Simulation summary

[r2SCAN meta-GGA] Ba5O4(130) (I4/m): surface energy = 0.32 J/m2
[r2SCAN meta-GGA] O3-NaRhO2, at 300 K: cutoff frequency for 50% of the phonon heat transport = 135 cm^-1, cutoff frequency for 90% of the phonon heat transport = 204 cm^-1
[r2SCAN with HSE06 band edges] Pb2ZrTiO6 (R3m), F on O's site, site 9b at 0.17 0.83 0.29 (remark: further charges may be stable): (0/+) charge transition level above the VBM = 3.25 eV, (0/+) charge transition level below the CBM = 0.63 eV
[AM05] rutile WO2 (P42/mnm), +1% biaxial strain in the (100) plane: atomic volume = 11.1 Å³ per atom; vs experimental value: unstrained WO2 (P21/c): volume 11.09 Å³/atom (diffraction)
[r2SCAN+rVV10] C16H13Cl2N3S (C2/c): electric field gradient Vzz at S = -18.4 ×10²¹ V/m², S-site field-gradient asymmetry parameter = 0.99, modulus of the sulfur nuclear quadrupole coupling e²Qq/h = 30.9 MHz, highest NQR transition frequency for S = 17.8 MHz, electric field gradient Vzz at Cl = 36.1 ×10²¹ V/m², Cl-site field-gradient asymmetry parameter = 0.07
[r2SCAN meta-GGA] Cs2Cu3ZnF12 (R-3m): atomic volume = 14.9 Å³ per atom
[DFT (PBEsol)] Sc4Ta3NbO16 (C2): mh* (harmonic average over directions) = 2.341 m_0
[r2SCAN meta-GGA] CsCdIrCl6 (P312): polycrystalline shear modulus in the Voigt-Reuss-Hill approximation = 7.39 GPa, Young's modulus E in the Hill approximation = 19.66 GPa, c11 = 36.55 GPa, c12 = 18.64 GPa, c13 = 12.13 GPa